With DFT-PBEsol, we obtain for wurtzite AlN ([1-100] axis strained uniaxially by -1.2%) a volume of 10.4 Å³/atom. As measured, unstrained AlN (P63mc) has a volume of 10.43 Å³/atom (diffraction).

With PET-OMAD-S (machine-learned potential), we obtain for orthorhombic Ti-Al compound TiAl3 [#69] a volume of 15.6 Å³/atom.

Calculations on MgWP2 [P63/mmc] with DFT (r2SCAN) yield a volume of 16.2 Å³/atom.

Calculations on orthorhombic LiHgOCl [#51] with DFT-PBE yield a volume of 19.0 Å³/atom.

Calculations on LiPb2Sn [Fm-3m] with PET-OMat-S (machine-learned potential) yield a volume of 27.7 Å³/atom.

With DFT-PBEsol, we obtain for trigonal SnSb2 (tin antimonide) [#164] a volume of 28.3 Å³/atom.

Calculations on rhombohedral Mn2CoCuSb2 (manganese cobalt copper antimonide) [#160] with DFT (r2SCAN) yield a volume of 17.4 Å³/atom.

Calculations on monoclinic ordered Mg0.5Cd0.5Te [#8] with DFT-PBEsol yield a volume of 33.8 Å³/atom.

Calculations on hexagonal Ti3ReSe8 (titanium rhenium selenide) [#187] (at 0.5 gigapascals) with rev-vdW-DF2 yield a volume of 21.2 Å³/atom.

With rev-vdW-DF2, we obtain for trigonal Pt-Ga compound Pt2Ga3 [#164] a volume of 16.8 Å³/atom. Experiment gives Pt2Ga3 (P-3m1) a volume of 15.95 Å³/atom (diffraction).

Calculations on monoclinic Sr3Si2N2 [#11] with DFT (r2SCAN) yield a volume of 21.8 Å³/atom.

Calculations on B3N2As [I-4m2] (-3% uniaxial strain along [100]) with GFN1-xTB (tight binding) yield a volume of 8.1 Å³/atom.

With DFT-PBEsol, we obtain for hexagonal Ru-Ir compound Ru3Ir [#187] a volume of 13.5 Å³/atom.

With DFT-PBEsol, we obtain for Nowotny–Juza LiZnP (at 3 gigapascals) a volume of 14.6 Å³/atom. Experimentally, LiZnP (F-43m) at ambient pressure has a volume of 16.08 Å³/atom (diffraction).

With DFT-PBEsol, we obtain for tetragonal InAl2BN4 [#111] ([001] axis strained uniaxially by -2%) a volume of 10.1 Å³/atom.

Calculations on cubic CaTaNbO6 (calcium tantalum niobium oxide) [#216] with DFT-PBE yield a volume of 13.8 Å³/atom.